{"formula": "NbTi2SnS8", "sg": "C2", "case": "In substituting for Ti (site 1 of 2), 1 in 8", "xc": "r2SCAN+D3(BJ)", "lattice parameter along the a axis [Å]": 11.52, "cell length b [Å]": 7.069, "c-axis length [Å]": 6.150, "doped-site bond distance d_avg, averaged over the 6 nearest neighbours [Å]": 2.597, "relative change in volume per atom [%]": 1.633}
{"formula": "Ba2Li6In", "sg": "P-3m1", "case": "-1.5% uniaxial strain along [0001]", "xc": "DFT (r2SCAN)", "lattice parameter along the a axis [Å]": 6.497, "c-axis length [Å]": 7.204, "theoretical density [g cm⁻³]": 2.718, "longest Li–neighbour distance in the first coordination sphere [Å]": 3.884}
{"formula": "CsCu2I3", "sg": "Cmcm", "xc": "DFT-LDA", "lattice parameter along the a axis [Å]": 9.928, "cell length b [Å]": 12.659, "c-axis length [Å]": 5.959, "experiment": "a = 10.505, b = 13.147, c = 6.072 Å (diffraction, on the paper's own axes)"}
{"formula": "Co3Pt2", "sg": "P-3m1", "case": "+0.75% biaxial strain in the (0001) plane", "xc": "DFT (PBEsol)", "lattice parameter along the a axis [Å]": 2.651, "c-axis length [Å]": 21.02, "theoretical density [g cm⁻³]": 14.72, "average nearest-neighbor distance [Å]": 2.505, "shortest bond length from Pt to its first coordination sphere [Å]": 2.604, "longest Pt–neighbour distance in the first coordination sphere [Å]": 2.878}
{"formula": "Ir2NiCu2Al5", "sg": "Cm", "case": "+1.5% biaxial strain in the (010) plane", "xc": "DFT (r2SCAN)", "lattice parameter along the a axis [Å]": 12.14, "cell length b [Å]": 4.119, "c-axis length [Å]": 6.983, "theoretical density [g cm⁻³]": 8.025, "average nearest-neighbor distance [Å]": 2.474, "shortest bond length from Cu to its first coordination sphere [Å]": 2.519}
{"formula": "B2S2O9", "sg": "C2", "case": "at 1.5 GPa", "xc": "HSE06+D3", "lattice parameter along the a axis [Å]": 7.751, "cell length b [Å]": 4.152, "c-axis length [Å]": 8.366, "theoretical density [g cm⁻³]": 2.845, "average nearest-neighbor distance [Å]": 1.432, "shortest bond length from S to its first coordination sphere [Å]": 1.389, "experiment": "B2S2O9 (C2): a = 7.76, b = 4.166, c = 8.613 Å (quoted from Logemann and Wickleder, on the paper's own axes)"}
{"formula": "ordered Sn0.5Ge0.5O2", "sg": "I-4m2", "xc": "DFT (r2SCAN)", "lattice parameter along the a axis [Å]": 3.860, "c-axis length [Å]": 9.657, "theoretical density [g cm⁻³]": 5.895, "average nearest-neighbor distance [Å]": 1.917}
{"formula": "Y2GeO5", "sg": "C2/c", "case": "arsenic dopant on a germanium site (As_Ge), 1 in 4", "xc": "hybrid DFT (HSE06)", "lattice parameter along the a axis [Å]": 15.11, "cell length b [Å]": 6.807, "c-axis length [Å]": 10.47, "doped-site bond distance d_avg, averaged over the 4 nearest neighbours [Å]": 1.797, "relative change in volume per atom [%]": -0.092}